Computed values

Mo₂N (R3̄m, #166) by AM05 -> lowest optical phonon at the zone centre (negative if imaginary) 147.7 cm⁻¹
ordered MgS₀.₈Se₀.₂ (I4/mmm, #139) by GGA-PBEsol -> lowest optical phonon at the zone centre (negative if imaginary) 76.37 cm⁻¹, mean lattice thermal conductivity at 300 K 8.290 W/(m K), lattice thermal conductivity across the c axis at 300 K 9.732 W/(m K), mean lattice thermal conductivity at 300 K with a single isotope of each element 8.491 W/(m K)
cristobalite-type AlPO₄ (I4̄, #82) by r²SCAN -> lowest optical phonon at the zone centre (negative if imaginary) 123.5 cm⁻¹
Zn₃Se₂Te (Pmm2, #25) by GGA-PBEsol -> lowest optical phonon at the zone centre (negative if imaginary) 40.73 cm⁻¹
Ba₂SeH₂ (I4/mmm, #139) by PET-OMAD-S (machine-learned potential) -> lowest optical phonon at the zone centre (negative if imaginary) 68.90 cm⁻¹
InZnTlI₂Br₄ (C2, #5) by PET-OMAD-S+D3(BJ) (machine-learned potential) -> lowest optical phonon at the zone centre (negative if imaginary) 24.70 cm⁻¹
Pt₅CdP (P4/mmm, #123) by HSE -> lowest optical phonon at the zone centre (negative if imaginary) 58.28 cm⁻¹
Pb₅GeSe₆ (C2/m, #12) by GGA-PBEsol -> lowest optical phonon at the zone centre (negative if imaginary) -45.81 cm⁻¹
FeLaGe₃ (I4mm, #107), -2.25% (001) biaxial strain, out-of-plane dimension fixed by r²SCAN -> lowest optical phonon at the zone centre (negative if imaginary) 108.8 cm⁻¹
GaTiSc₂C (P4/mmm, #123) by WC -> lowest optical phonon at the zone centre (negative if imaginary) 114.9 cm⁻¹
Zr₃MgC (Pm3̄m, #221) by GGA-PBEsol -> lowest optical phonon at the zone centre (negative if imaginary) 173.4 cm⁻¹, electron-phonon coupling constant λ 0.375, electrons' mean free path at 300 K 5.081 nm
CMo₂ (P3̄m1, #164), ε_biax = +0.75% in the (101̄0) plane by GGA-PBEsol -> lowest optical phonon at the zone centre (negative if imaginary) 194.6 cm⁻¹
ZnTe (P63mc) by r²SCAN -> lowest optical phonon at the zone centre (negative if imaginary) 17.59 cm⁻¹, mean electronic relative permittivity 7.810, long-wavelength refractive index (mean over directions) 2.795; vs measured: ZnTe (F-43m): electronic permittivity = 7.28; ZnTe (zincblende, F-43m): refractive index = 2.72 (at 2870 nm)
Zr₂Hf₂As (P3̄m1, #164) by HSEsol -> lowest optical phonon at the zone centre (negative if imaginary) 73.31 cm⁻¹
Co₃Mo (Pm3̄m, #221) by LDA -> lowest optical phonon at the zone centre (negative if imaginary) 177.5 cm⁻¹
AlGaInN₃ (P3m1, #156), ε_biax = -2% in the (112̄0) plane by GGA-PBEsol -> lowest optical phonon at the zone centre (negative if imaginary) 89.74 cm⁻¹, mean lattice thermal conductivity at 300 K 65.45 W/(m K), lattice thermal conductivity across the c axis at 300 K 78.58 W/(m K), lattice thermal conductivity along the c axis at 300 K 39.19 W/(m K), mean lattice thermal conductivity at 300 K with a single isotope of each element 67.25 W/(m K)
SrLiNaSiO₄ (I4̄, #82), ε_biax = -3% in the (001) plane by r²SCAN -> lowest optical phonon at the zone centre (negative if imaginary) 138.7 cm⁻¹, mean electronic relative permittivity 2.807, long-wavelength refractive index (mean over directions) 1.675, birefringence (extraordinary less ordinary index) 0.015
SnCo₂Mg₂ (P4/mbm, #127) by GGA-PBEsol -> lowest optical phonon at the zone centre (negative if imaginary) 64.92 cm⁻¹
ordered Ga₀.₈Al₀.₂Sb (R3m, #160) by GGA-PBEsol -> lowest optical phonon at the zone centre (negative if imaginary) 31.97 cm⁻¹, mean lattice thermal conductivity at 300 K 25.67 W/(m K), lattice thermal conductivity across the c axis at 300 K 27.63 W/(m K), lattice thermal conductivity along the c axis at 300 K 21.76 W/(m K), mean lattice thermal conductivity at 300 K with a single isotope of each element 26.21 W/(m K)
Mn2Sn3O8 (C2/m) by rigid-ion Morse (force field) -> lowest optical phonon at the zone centre (negative if imaginary) 126.9 cm⁻¹
Mg₂GeO₄ (Imma, #74), at 8 GPa by GGA-PBEsol -> lowest optical phonon at the zone centre (negative if imaginary) 154.9 cm⁻¹, mean electronic relative permittivity 3.404, long-wavelength refractive index (mean over directions) 1.845; vs measured: Mg2GeO4 (spinel, Fd-3m) at ambient pressure: refractive index = 1.768 (at 589 nm)
MgHgS2 (P-4m2), -2% uniaxial strain along [100] by PET-OMAD-S (machine-learned potential) -> lowest optical phonon at the zone centre (negative if imaginary) 50.13 cm⁻¹
Cs3Rb2CuSb2 (R-3m) by GGA-PBEsol -> lowest optical phonon at the zone centre (negative if imaginary) 32.47 cm⁻¹, mean electronic relative permittivity 7.227, long-wavelength refractive index (mean over directions) 2.688
AuKCsP (P2₁/m, #11), at 2 GPa by r²SCAN -> lowest optical phonon at the zone centre (negative if imaginary) 41.61 cm⁻¹